First-principles data

At the GW (G₀W₀@PBE) level, rock salt MgS in Fm-3m (+3% uniaxial deformation along [001], cell otherwise fixed) shows a calculated direct gap Eg,dir of 4.900 eV.
According to LDA, B1 SrS (+2.4% uniaxial deformation along [111], cell otherwise fixed) has a calculated direct gap Eg,dir of 2.630 eV. In the lab, unstrained SrS (NaCl structure, Fm-3m) shows a smallest direct gap of 4.83 eV (2 K, at X).
At the GGA-PBEsol level, As1 Ga3 P2 in Imm2 (uniaxial strain ε = -1.2% along [001]) shows a calculated direct gap Eg,dir of 0.947 eV.
At the HSE06@PBE level, rock-salt BaSe in Fm-3m (-1.5% uniaxial strain along [110]) shows a calculated direct gap Eg,dir of 2.887 eV. In experiments on unstrained BaSe (NaCl type, Fm-3m), the smallest direct gap is 3.66 eV (single crystal, 2 K, direct gap at X point).
According to HSE06, a sheet of Bi2Te2Se (two layers, parallel, Te over Bi) has a calculated direct gap Eg,dir of 1.044 eV.
At the GW (G₀W₀@PBE) level, ordered SnBr0.5I1.5 in P3m1 shows a calculated direct gap Eg,dir of 2.494 eV.
At the GGA-PBEsol level, C1 N1 Na1 O1 in R3m ((0001)-plane biaxial strain: +2.4%) shows a calculated direct gap Eg,dir of 4.550 eV.
According to r²SCAN, a two-dimensional crystal of Hf1 S2 Se6 Ti3 (at the lattice parameters of HfSn3Se6S2) has a calculated direct gap Eg,dir of 0.542 eV.
At the GFN1-xTB (tight binding) level, ordered Ge0.5Si0.5C in R3m ((0001)-plane biaxial strain: +3%) shows a calculated direct gap Eg,dir of 2.035 eV.
At the GGA-PBE level, C2 Si1 Ti1 in P-4m2 ((110)-plane biaxial strain: -2.4%) shows a calculated direct gap Eg,dir of 0.578 eV.
At the PBE0 level, TlI in Fm-3m shows a calculated direct gap Eg,dir of 3.006 eV. In the lab, TlI (Cmcm) shows a band gap of 2.8 eV.
At the GLLB-SC level, ordered In0.5Ga0.5N in P3m1 (+2.4% (0001) biaxial strain, out-of-plane dimension fixed) shows a calculated direct gap Eg,dir of 0.905 eV. Experiment gives In0.5Ga0.5N (alloy, wurtzite, P63mc) a band gap of 1.75 eV (film, 295 K, optical absorption).
At the GW (G₀W₀@LDA) level, rock salt LiF ((111)-plane biaxial strain: -1%) shows a calculated direct gap Eg,dir of 14.21 eV. When unstrained LiF (Fm-3m) is measured, the band gap is 14.2 eV.
According to HSE06@PBE, In1 Li1 O2 in I4_1/amd ((001)-plane biaxial strain: +1%) has a calculated direct gap Eg,dir of 3.999 eV.
According to GGA-PBE, zinc-blende GaN in F-43m has a calculated direct gap Eg,dir of 1.778 eV. Experiment gives GaN (F-43m) a band gap of 3.3 eV (zincblende, 0 K, direct).
At the GGA-PBEsol level, C2 K2 Pd1 in P-3m1 (uniaxial strain ε = +1% along [0001]) shows a calculated direct gap Eg,dir of 1.409 eV. When unstrained C2 K2 Pd1 (P-3m1) is measured, the smallest direct gap is 2.55 eV (powder, diffuse reflectance).